DFT results

HSE06@PBE run on NaCl-type MgSe, uniaxial strain ε = +3% along [110] finished: theoretical band gap = 2.40 eV [experiment: unstrained MgSe (zinc blende, F-43m): band gap 4.05 eV (300 K)]
PBE0@PBE run on 6H-SiC in P63mc finished: theoretical band gap = 3.56 eV [experiment: band gap 2.9 eV (6H, 300 K, indirect)]
LDA run on Mo1 Ta1 in P4/nmm, tetragonal finished: density of states within about 0.2 eV of the Fermi level = 0.583 states/eV per atom, mean Fermi velocity = 7.343 10⁵ m/s
r2SCAN run on Lu1 Pt2 Si2 in P4/nmm, tetragonal finished: density = 12.33 g/cm³, energy above competing phases = -16 meV/atom, cohesive energy = 6.09 eV/atom, states at Fermi level = 0.45 per eV per atom
PBEsol run on Er1 Ni1 Pb1 in F-43m, cubic finished: density = 11.15 g/cm³, states at Fermi level = 1.29 per eV per atom
PBE run on Pb1 Se2 Sn1 in R-3m, rhombohedral finished: formation energy = -0.49 eV/atom
AM05 run on rocksalt ZrN in Fm-3m, cubic, V_Zr^× center, supercell of 54 atoms finished: density of states within about 0.4 eV of the Fermi level = 0.282 states/eV per atom
r2SCAN run on Al1 Li1 Te2 in P3m1, trigonal finished: volume = 30.4 Å³/atom
r2SCAN run on B8 P1 Ru6 in Cm, monoclinic finished: density = 8.08 g/cm³, cohesive energy = 6.32 eV/atom, states at Fermi level = 0.34 per eV per atom
HSE06 with spin-orbit coupling run on Al1 Bi2 In1 Se6 in Pm, monoclinic finished: overall share of the valence edge's spins on one axis in HSE06 = 72 %, valley splitting of the valence edge in HSE06 = 0.000 meV
PBE run on cubic CoSe2, lattice fixed to that of RuSe2 finished: theoretical band gap = 0.00 eV [experiment: unstrained CoSe2 (pyrite, Pa-3): band gap 0 eV (a metal, no gap)]
r2SCAN run on CsNbMoO6 in Cc finished: magnetic moment = 0.00 μB/atom
r2SCAN+rVV10 run on Hg1 O1 in I41md, tetragonal finished: magnetic moment = 0.00 μB/atom
r2SCAN+U run on MnSb2O6 in P42/mnm finished: magnetic moment = 0.00 μB/atom [experiment: MnSb2O6 (trigonal chiral layered, P321): saturation moment per atom 0.5444 μB (powder, in a saturating field, 2.4 K, pulsed-field magnetisation)]
PBE run on cubic perovskite RbBeF3 finished: magnetic moment = 0.00 μB/atom
r2SCAN+rVV10 run on Sr2MnRuO6 in I4/m finished: formation energy = -2.40 eV/atom